hexagonal Zr$_6$FeAu$_2$ (P$\bar{6}$2m); r2SCAN; compression modulus 112 GPa
rhombohedral CuAgAu$_4$Zn$_2$ (R$\bar{3}$m); r2SCAN; ħω_p (intraband, unscreened) 8.48 eV; lowest unscreened intraband plasma energy over electric-field directions 7.55 eV; negative of the ratio of the real to the imaginary part of the permittivity at 633 nm 6.6; absorptance averaged over the solar spectrum in the opaque limit 15 %; T$_{lum}$ (film thickness 10 nm) 54 %; hyperbolic bandwidth 0.00 eV
tetragonal CsIrO$_4$ (I4$_1$/a); r2SCAN; mean atoms-in-molecules (AIM) basin volume for Cs 36.1 Å^3; mean atoms-in-molecules (AIM) basin volume for Ir 14.5 Å^3; mean atoms-in-molecules (AIM) basin volume for O 19.1 Å^3
monoclinic C$_{12}$H$_8$CoN$_2$O$_6$ (C2/c); r²SCAN+rVV10; E$_{hull}$ 314 meV per atom; atomisation energy per atom 5.25 eV atom⁻¹; density ρ 1.97 g cm⁻³
trigonal MgYRh$_2$Sn$_2$ (P$\bar{3}$m1); HSE06; compression modulus 97 GPa
Sc8CAs3Se3 (R-3m); r2SCAN; ⟨q$_{Bader}$⟩(Sc) 1.60 e; ⟨q$_{Bader}$⟩(C) -2.37 e; ⟨q$_{Bader}$⟩(As) -1.92 e; ⟨q$_{Bader}$⟩(Se) -1.56 e
half-Heusler NbRuSb (F-43m), C on Sb's site; r²SCAN with HSE06 band edges; N$_{unpaired}$ (q = +1) 0.00; N$_{unpaired}$ (q = 0) 1; N$_{unpaired}$ (q = -1) 0.00
La2Rh4GaSi3 (P-4m2); r2SCAN; imaginary part of the dielectric constant due to interband transitions at 3 eV 12; imaginary part of the dielectric constant due to interband transitions at 5 eV 8.1
tetragonal Na$_3$LiSe$_2$ (P$\bar{4}$m2); r2SCAN; electron effective mass for density of states calculations 0.27 mₑ; CB effective density of states at 300 K 3.6e+18 cm^-3; splitting between the lowest and second-lowest conduction bands 0.84 eV; hole effective mass m$_h$* 2.1 mₑ; m*$_{DOS}$,h 7.1 mₑ; N$_v$ at 300 K 4.8e+20 cm^-3
rhombohedral TiNb$_2$Se$_2$S$_4$ (R3m); r²SCAN+rVV10; shear modulus 24.6 GPa; elastic modulus 62.9 GPa; negative ratio of transverse to axial strain 0.28; density ρ 4.65 g cm⁻³; bulk modulus under hydrostatic loading 36.1 GPa; A$_U$ 6.7
triclinic ZnC$_4$H$_4$SeS$_3$ (P1); MACE-MPA-0 (machine-learned potential); volume per atom 17.9 A^3/atom
defect stannite zinc gallium selenide (I$\bar{4}$2m); r2SCAN; formation energy -0.76 eV atom⁻¹
orthorhombic CsAuZnSe$_2$ (Cmme); r2SCAN; a 6.335 Å; unit-cell edge length b 13.82 Å; lattice constant c 6.690 Å; density ρ 6.274 g cm⁻³; avg. NN distance r$_{NN}$ 2.716 Å; minimum first-shell distance around Cs 3.754 Å
orthorhombic potassium thioarsenate (001) (Pnma), top layer a half-occupied layer of S, then 2 K, KS, 2 S, As, As, 2 S, KS, 2 K and 2 S; r²SCAN+rVV10; direction-averaged surface stress (tensile positive) 0.3 N/m
hexagonal Fr$_2$NaSb (P6$_3$/mmc); r²SCAN+rVV10 shifted to the HSE06 gap; ordinary refractive index at 589 nm 2.71; refractive index at 589 nm for light polarized along c 3.44
LaAgTiO4 (P4/nmm), at 3 GPa; HSE06; volume change -2.144 %
orthorhombic tungstic oxide (Pnma); HSE06; calculated E$_g$ 2.09 eV [lab value: WO3 (P21/c): band gap = 2.6 eV]
rhombohedral CdGa$_4$P$_4$S (R3m), T = 300 K; r2SCAN; phononic part of the thermal conductivity for heat flow along the crystallographic a axis 29 W/m·K; κ$_L$ along b 29 W/m·K; lattice thermal conductivity κ$_l$ in the c direction 11 W/m·K
tetragonal Zr$_2$Si$_2$TeSe (P4mm); r2SCAN; volume per atom 21.1 A^3/atom
EuBe2N2 (I4/mcm); r²SCAN+rVV10; elongation of the Wulff shape 1; flatness of the equilibrium crystal shape 1.58; percentage of total facet area from the dominant form in the equilibrium morphology 29 %; average surface energy of the equilibrium crystal shape 1.489 J/m²; formation energy E$_f$ of 5 nm NPs -1.160 eV atom⁻¹; ECS sphericity 0.93
rhombohedral bismuth triselenide (R$\bar{3}$c); r²SCAN+rVV10; compression modulus 51 GPa [lab value: Bi2Se3 (R-3m): bulk modulus = 32.9 GPa (powder, equation-of-state fit)]
trigonal RbCaLaCl$_6$ (P$\bar{3}$1c); r²SCAN+rVV10; V$_{zz}$(Cl) -2.35 ×10²¹ V/m²; chlorine electric field gradient (EFG) asymmetry parameter 0.39; Cl quadrupolar coupling constant C$_Q$ (absolute value) 4.64 MHz; highest Cl NQR frequency 2.37 MHz
rhombohedral Lu$_2$AsTe (R$\bar{3}$m); PBEsol; DOS within ~0.2 eV of E$_F$ 0.342 states/eV per atom; average Fermi velocity 6.617 10⁵ m/s; arithmetic mean of the Voigt and Reuss shear moduli 48.39 GPa; E$_{Hill}$ 120.4 GPa; c$_{11}$ 140.6 GPa; c$_{12}$ 38.40 GPa
cubic Ca$_2$PdAu (Fm$\bar{3}$m), (110) biaxial strain, ε = +0.5%; SOGGA; lowest optical phonon frequency at Γ (imaginary shown as negative) 54.57 1/cm